Calculated properties

With PBE0@PBE, we obtain for 6H-SiC (P63mc) (+3% uniaxial strain along [0001], other dimensions held) a calculated smallest direct gap of 4.746 eV. In the lab, unstrained SiC (3C, F-43m) shows a smallest direct gap of 6.0 eV (298 K).
With DFT (r2SCAN), we obtain for Pd2HgSe3 (P-3m1, trigonal) a magnetic moment of 0.00 μB per atom.
With DFT (PBE), we obtain for zinc-blende GaP (F-43m) (-0.8% biaxial strain in the (001) plane) a calculated smallest direct gap of 1.942 eV. When unstrained GaP (zincblende, F-43m) is measured, the smallest direct gap is 2.78 eV (300 K, at zone centre).
With DFT (PBEsol), we obtain for SrNa4Se2I2 (P4/mmm, tetragonal) a calculated band gap of 2.08 eV.
Calculations on Pt (Fm-3m) with GFN1-xTB (tight binding) yield a volume of 17.3 Å³ per atom. When it is measured, the volume is 15.09 Å³/atom (diffraction).
With WC, we obtain for CuAl (R-3m, rhombohedral) a density of states within about 0.2 eV of the Fermi level of 0.318 states/eV per atom and a mean Fermi velocity of 9.336 10⁵ m/s.
Calculations on rock-salt HfC (Fm-3m, cubic) with DFT (PBE) yield a formation energy of -1.01 eV per atom. Experiment gives it a formation enthalpy of -225.9 kJ/mol, or -1.171 eV/atom (cubic, 298 K).
Calculations on MgSiAs2 (R-3m, rhombohedral) (under biaxial strain of +1% in the (0001) plane) with MACE-MPA-0 (machine-learned potential) yield a volume of 19.0 Å³ per atom.